Measured properties

LaCd3P3 (hexagonal ScAl3C3-type, P63/mmc, 14 atoms per cell, 300 K, powder X-ray diffraction) | measured | cell volume V 336.3 Å³
BaO (fcc, Fm-3m, Z = 4) | measured | cell volume V 166.4 Å³